Simulation summary

According to r²SCAN+rVV10, C4H14N3O12S2Tb (P-1) has a volume of 10.4 Å³/atom. Experiment gives it a volume of 10.92 Å³/atom (100 K, diffraction).
According to r²SCAN+D3(BJ)-ATM, C7H6FN3O4S2 (P1) has a volume of 11.1 Å³/atom.
At the r²SCAN+rVV10 level, SnH3SBr3 (Pmc2_1) shows a volume of 23.6 Å³/atom.
According to DFT-HSE06, SnCdO3 (Pnma) has a volume of 12.1 Å³/atom.
At the DFT-r2SCAN level, AlZnTa (Imma) shows a volume of 14.9 Å³/atom.
At the DFT-r2SCAN level, PtPdYSi2 (P4/nmm) shows a volume of 17.1 Å³/atom.
According to DFT-r2SCAN, CrBiTe2 (R-3m) has a volume of 30.1 Å³/atom.
According to DFT-r2SCAN, BaZrP2 (P4/nmm) has a volume of 28.8 Å³/atom.
At the DFT-r2SCAN level, MgIr2Ga (P4/mmm) shows a volume of 14.1 Å³/atom.
At the BEEF-vdW level, MnCu6La4S10 (P-1) shows a volume of 19.9 Å³/atom. Experimentally, MnCu6La4S10 (P-1) has a volume of 19.36 Å³/atom (diffraction).
According to DFT-r2SCAN, SnPt6Nb (P4/mmm) has a volume of 16.0 Å³/atom.
At the r²SCAN+rVV10 level, Pd4Zr3 (R-3) shows a volume of 17.9 Å³/atom.
According to DFT-r2SCAN, AcSr4 (R-3m) has a volume of 54.5 Å³/atom.
At the DFT-HSE06 level, ordered In0.5Sc0.5N (P-6m2) shows a volume of 14.0 Å³/atom.
According to DFT-r2SCAN, TaTi2C (P6_3/mmc) has a volume of 14.3 Å³/atom.
According to SevenNet-0 (machine-learned potential), NiTiO3 (R3) has a volume of 10.5 Å³/atom. When NiTiO3 (R-3) is measured, the volume is 10.11 Å³/atom (diffraction).
According to DFT-r2SCAN, K2Ni3Se4 (Fmmm) has a volume of 23.4 Å³/atom.
According to DFT-r2SCAN, Co5B16 (Pmma) has a volume of 7.2 Å³/atom.
According to DFT-r2SCAN, Sc2PdSi3 (Fmmm) has a volume of 17.2 Å³/atom.
At the HSE12s level, In3Zn3La3EuCa2 (Imm2) shows a volume of 29.2 Å³/atom.
At the DFT (LDA) level, MgCoSn2 (Cmcm) shows a volume of 18.5 Å³/atom.
At the r²SCAN+rVV10 level, Sr3Al2Bi4 (C2/c) shows a volume of 34.2 Å³/atom.
According to rev-vdW-DF2, NbSe2 (P6_3mc) has a volume of 21.9 Å³/atom. Experimentally, NbSe2 (P-6m2) has a volume of 21.56 Å³/atom (diffraction).
At the rSCAN level, Pb3S2Br2 (C2/m) shows a volume of 32.9 Å³/atom.